First-principles data

| formula | space group | case | functional | Ce(III) luminescence Stokes shift (est.) [eV] | predicted full width at half maximum of each of the two Ce³⁺ emission sub-bands at 300 K [meV] |
|---|---|---|---|---|---|
| Ba<sub>2</sub>CaLi<sub>4</sub>N<sub>6</sub>Si<sub>2</sub> | C2/m, No. 12 | - | an estimate of Ce³⁺'s light (r2SCAN+U ΔSCF and a learned potential's force constants) | 0.28 | 221 |
| CaFNaO<sub>10</sub>Si<sub>4</sub>Sr | P-1, No. 2 | site: Sr | an estimate of Ce³⁺'s light (r2SCAN+U ΔSCF and a learned potential's force constants) | 0.25 | 206 |
| β-Lu<sub>2</sub>O<sub>7</sub>Si<sub>2</sub> | - | - | an estimate of Ce³⁺'s light (PBEsol ΔSCF and a learned potential's force constants) | 0.12 | 151 |